Calculated properties

BaLaTe2 in No. 166; r2SCAN+rVV10; K0: 45 GPa
Cu2AgSnP7 in P21/m; r2SCAN meta-GGA; K0: 75 GPa
Ca2TaVO6 in No. 2; r2SCAN+U; K0: 176 GPa
V2Cr3 in I4/mmm; PET-OMat-S (machine-learned potential); K0: 213 GPa
Sn3GeSe8 in No. 164; r2SCAN+rVV10; K0: 34 GPa
CoIr7 in Fm-3m; r2SCAN meta-GGA; K0: 349 GPa
Y3Sc2Sn3 in No. 193; r2SCAN meta-GGA; K0: 71 GPa
Nb5Mo in No. 65; PET-OMat-S (machine-learned potential); K0: 181 GPa
Ag2GaCrO4 in P-3m1; r2SCAN+U; K0: 161 GPa
CrGe2 in No. 139; DFT (PBEsol); K0: 162 GPa
Sc3MnAl3Ge2 in No. 189; r2SCAN meta-GGA; K0: 98 GPa
TiZn7 in No. 225; r2SCAN meta-GGA; K0: 97 GPa
Sc2O3 in R-3c; r2SCAN meta-GGA; K0: 189 GPa [experiment: Sc2O3 (Ia-3): bulk modulus = 198 GPa (single crystal, equation of state)]
Zr3N2S in No. 194; r2SCAN meta-GGA; K0: 211 GPa
CaGaAs in No. 62; r2SCAN meta-GGA; K0: 51 GPa
SrZnV(PO4)2 in No. 2; r2SCAN+U; K0: 90 GPa